compound	symmetry	case	method	result	lab value
RuAl₂	I4/mmm, #139	-	PET-OMAD-S (machine-learned potential)	mean coefficient of linear thermal expansion at T = 300 K 8.819 ×10⁻⁶ K⁻¹; Grüneisen parameter at 300 K 1.667; constant-pressure heat capacity (Cp) at 300 K 65.88 J/(mol K); S(298.15 K) 67.65 J/(mol K)	RuAl2 (orthorhombic TiSi2 type, Fddd): heat capacity 62.01 J/(mol K) (ceramic, 300 K, laser flash)
KZnAs	P6₃/mmc, #194	-	r2SCAN+rVV10	isochoric molar heat capacity at 50 K 29.4 J/(mol K); isochoric molar heat capacity at 100 K 54.0 J/(mol K); isochoric molar heat capacity at 200 K 68.1 J/(mol K); isochoric molar heat capacity at 298 K 71.7 J/(mol K); isochoric molar heat capacity at 600 K 74.1 J/(mol K); isochoric molar heat capacity at 1000 K 74.4 J/(mol K)	-
Ti₅In₄	-	(110) slab, thickness of about 7 Å, with substitution of the outermost In by Pb	PBEsol+DMFT	electronic specific-heat coefficient γ 31.671 mJ/(mol K²)	-
InLaPd2	R-3m	-	PBEsol+DMFT	electronic specific-heat coefficient γ 5.176 mJ/(mol K²)	-
copper(II) phosphate (Cu3(PO4)2)	P-1, #2	-	r2SCAN	isochoric molar heat capacity at 50 K 34 J/(mol K); isochoric molar heat capacity at 100 K 90 J/(mol K); isochoric molar heat capacity at 200 K 170 J/(mol K); isochoric molar heat capacity at 298 K 218 J/(mol K); isochoric molar heat capacity at 600 K 285 J/(mol K); isochoric molar heat capacity at 1000 K 308 J/(mol K)	-
FeNi₁₄Zn	Amm2, #38	-	r2SCAN	formation energy relative to the convex hull 50 meV per atom; atomisation energy per atom 4.47 eV atom⁻¹; total density of states (TDOS) at EF 1.05 per eV per atom; bare electronic specific heat coefficient γ 39.7 mJ/(mol K²); ρ 9.11 g/cm3	-
CsNaAu	I4/mmm	-	r2SCAN	formation energy relative to the convex hull 15 meV per atom; atomisation energy per atom 1.98 eV atom⁻¹; total density of states (TDOS) at EF 0.35 per eV per atom; bare electronic specific heat coefficient γ 2.49 mJ/(mol K²); ρ 5.14 g/cm3; heat of formation with spin-orbit effects included -0.233 eV atom⁻¹	-
LaMg₂Ag₄	I4/mmm, #139	-	r2SCAN	formation energy relative to the convex hull 0.0 meV per atom; atomisation energy per atom 2.96 eV atom⁻¹; total density of states (TDOS) at EF 0.55 per eV per atom; bare electronic specific heat coefficient γ 9.03 mJ/(mol K²); ρ 7.05 g/cm3	-
BeHgS₂	R3m, #160	-	r2SCAN	S(298.15 K) 119.64 J/(mol K)	-
Cr2CoGe	F-43m	-	PBEsol+DMFT	electronic specific-heat coefficient γ 32.872 mJ/(mol K²)	-
potassium stannate (K2SnO3)	Pnma, #62	-	r2SCAN	vibrational entropy at 50 K 17.4 J/(mol K); vibrational entropy at 100 K 54.6 J/(mol K); vibrational entropy at 200 K 118.2 J/(mol K); vibrational entropy at 298 K 165.0 J/(mol K); vibrational entropy at 600 K 259.8 J/(mol K); vibrational entropy at 1000 K 334.2 J/(mol K)	-
Y₅Rh₂Au	I4/mcm, #140	-	r2SCAN	formation energy relative to the convex hull 8 meV per atom; atomisation energy per atom 5.10 eV atom⁻¹; total density of states (TDOS) at EF 0.60 per eV per atom; bare electronic specific heat coefficient γ 11.36 mJ/(mol K²); ρ 7.22 g/cm3; heat of formation with spin-orbit effects included -0.750 eV atom⁻¹	-
Ag₂Au₃Ga₂	C2/m, #12	-	r2SCAN	formation energy relative to the convex hull 50 meV per atom; atomisation energy per atom 3.20 eV atom⁻¹; total density of states (TDOS) at EF 0.26 per eV per atom; bare electronic specific heat coefficient γ 4.27 mJ/(mol K²); ρ 12.89 g/cm3; heat of formation with spin-orbit effects included -0.108 eV atom⁻¹	-
Y3RhCu2	P4/mmm	-	r2SCAN	formation energy relative to the convex hull 37 meV per atom; atomisation energy per atom 4.70 eV atom⁻¹; total density of states (TDOS) at EF 0.67 per eV per atom; bare electronic specific heat coefficient γ 9.42 mJ/(mol K²); ρ 6.69 g/cm3	-
Sc₄PS₃	Pm-3m, #221	-	r2SCAN	formation energy relative to the convex hull 5 meV per atom; atomisation energy per atom 5.59 eV atom⁻¹; total density of states (TDOS) at EF 0.45 per eV per atom; bare electronic specific heat coefficient γ 8.48 mJ/(mol K²); ρ 3.56 g/cm3	-
cristobalite-type boron phosphate (BPO4)	I-4, #82	-	PBEsol	frequency of the lowest Γ-point optical mode (negative values denote imaginary frequencies) 223.0 cm^-1; mean coefficient of linear thermal expansion at T = 300 K 7.245 ×10⁻⁶ K⁻¹; basal-plane linear expansion coefficient α⊥ at 300 K 12.19 ×10⁻⁶ K⁻¹; Grüneisen parameter at 300 K 0.551; constant-pressure heat capacity (Cp) at 300 K 79.74 J/(mol K); S(298.15 K) 64.62 J/(mol K)	linear thermal expansion coefficient 9.4 10⁻⁶/K (powder, 298 to 1173 K, high-temperature X-ray diffraction), linear thermal expansion coefficient 12.9 10⁻⁶/K (powder, in the basal plane, 298 to 1173 K, high-temperature X-ray diffraction)
Y₂Ru₂In₃	C2/m, #12	-	r2SCAN	formation energy relative to the convex hull 35 meV per atom; atomisation energy per atom 4.44 eV atom⁻¹; total density of states (TDOS) at EF 0.56 per eV per atom; bare electronic specific heat coefficient γ 9.17 mJ/(mol K²); ρ 7.97 g/cm3	-
Ba₂Hf₃S₈	C2/m, #12	-	r2SCAN+rVV10	vibrational entropy at 50 K 60 J/(mol K); vibrational entropy at 100 K 157 J/(mol K); vibrational entropy at 200 K 320 J/(mol K); vibrational entropy at 298 K 436 J/(mol K); vibrational entropy at 600 K 651 J/(mol K); vibrational entropy at 1000 K 815 J/(mol K)	-
Nb₆PdPt	I4/mmm, #139	-	r2SCAN	formation energy relative to the convex hull 106 meV per atom; atomisation energy per atom 6.28 eV atom⁻¹; total density of states (TDOS) at EF 1.01 per eV per atom; bare electronic specific heat coefficient γ 19.12 mJ/(mol K²); ρ 10.31 g/cm3; heat of formation with spin-orbit effects included -0.232 eV atom⁻¹	-
Ra₂CaRuO₆	Fm-3m, #225	-	r2SCAN	formation energy relative to the convex hull 0.0 meV per atom; atomisation energy per atom 5.21 eV atom⁻¹; total density of states (TDOS) at EF 0.54 per eV per atom; bare electronic specific heat coefficient γ 12.6 mJ/(mol K²); ρ 7.62 g/cm3; heat of formation with spin-orbit effects included -2.378 eV atom⁻¹	-
YPS4	P-1	-	r2SCAN+rVV10	isochoric molar heat capacity at 50 K 30.6 J/(mol K); isochoric molar heat capacity at 100 K 69.6 J/(mol K); isochoric molar heat capacity at 200 K 110.4 J/(mol K); isochoric molar heat capacity at 298 K 127.8 J/(mol K); isochoric molar heat capacity at 600 K 143.4 J/(mol K); isochoric molar heat capacity at 1000 K 147.0 J/(mol K)	-
RbPaPo₃	P6₃/mmc, #194	-	r2SCAN+rVV10	formation energy relative to the convex hull 54 meV per atom; atomisation energy per atom 3.79 eV atom⁻¹; total density of states (TDOS) at EF 0.17 per eV per atom; bare electronic specific heat coefficient γ 1.95 mJ/(mol K²); ρ 7.25 g/cm3; heat of formation with spin-orbit effects included -0.761 eV atom⁻¹	-
Sr₂PtAgZn₆	C2/m, #12	-	r2SCAN	formation energy relative to the convex hull 90 meV per atom; atomisation energy per atom 2.41 eV atom⁻¹; total density of states (TDOS) at EF 0.48 per eV per atom; bare electronic specific heat coefficient γ 11.3 mJ/(mol K²); ρ 6.80 g/cm3; heat of formation with spin-orbit effects included -0.307 eV atom⁻¹	-
alpha-dysprosium(III) sulfide (Dy2S3)	-	-	r2SCAN	vibrational entropy at 50 K 15.5 J/(mol K); vibrational entropy at 100 K 50.5 J/(mol K); vibrational entropy at 200 K 113.0 J/(mol K); vibrational entropy at 298 K 157.0 J/(mol K); vibrational entropy at 600 K 240.5 J/(mol K); vibrational entropy at 1000 K 303.5 J/(mol K)	-
Ag₃AuF₈	C222, #21	-	r2SCAN	formation energy relative to the convex hull 116 meV per atom; atomisation energy per atom 2.78 eV atom⁻¹; total density of states (TDOS) at EF 0.33 per eV per atom; bare electronic specific heat coefficient γ 9.4 mJ/(mol K²); ρ 5.55 g/cm3; heat of formation with spin-orbit effects included -1.204 eV atom⁻¹	-
rock-salt scandium monosulfide	-	-	PBEsol with the coupling to phonons	Sommerfeld constant γ 4.05 mJ/(mol K²)	Sommerfeld coefficient 5.16 mJ/(mol K²) (below 9 K, from the specific heat, on a polycrystal)
delafossite LaCuO2	R-3m	-	r2SCAN, harmonic	first phonon band gap edge ratio from r2SCAN (upper/lower, 1 when there is no gap) 1.37; phonon zero-point energy computed with the r2SCAN functional 49.9 meV per atom; r2SCAN phonon entropy Sph(298 K) 110.8 J/(mol K)	-
barium zirconium silicate (BaZrSi3O9)	P-6c2, #188	-	r2SCAN	vibrational entropy at 50 K 21 J/(mol K); vibrational entropy at 100 K 67 J/(mol K); vibrational entropy at 200 K 161 J/(mol K); vibrational entropy at 298 K 244 J/(mol K); vibrational entropy at 600 K 433 J/(mol K); vibrational entropy at 1000 K 596 J/(mol K)	-
Hf₂V₂Rh	I4/mmm, #139	-	r2SCAN	formation energy relative to the convex hull 37 meV per atom; atomisation energy per atom 5.89 eV atom⁻¹; total density of states (TDOS) at EF 0.77 per eV per atom; bare electronic specific heat coefficient γ 9.10 mJ/(mol K²); ρ 11.11 g/cm3; heat of formation with spin-orbit effects included -0.398 eV atom⁻¹	-
La2Ag3ZnIn4	P-4m2	-	r2SCAN	formation energy relative to the convex hull 25 meV per atom; atomisation energy per atom 3.17 eV atom⁻¹; total density of states (TDOS) at EF 0.50 per eV per atom; bare electronic specific heat coefficient γ 11.8 mJ/(mol K²); ρ 7.74 g/cm3	-
Pt₅NiGeSi₂	Amm2, #38	-	PBEsol+DMFT	electronic specific-heat coefficient γ 5.265 mJ/(mol K²)	-
Cu₁₈Sc₁₇AlO₃₆	P-3m1, #164	element: Al	r2SCAN, harmonic	first phonon band gap edge ratio from r2SCAN (upper/lower, 1 when there is no gap) 1.08; phonon zero-point energy computed with the r2SCAN functional 62.9 meV per atom; r2SCAN phonon entropy Sph(298 K) 1541 J/(mol K); r2SCAN Al-projected mean phonon frequency ⟨ω⟩ 366 cm^-1; average force constant of the Al atoms from the r2SCAN meta-GGA 236 N/m; square root of the one-axis MSD of aluminum atoms at 0 K calculated with the r²SCAN functional 0.045 Å	-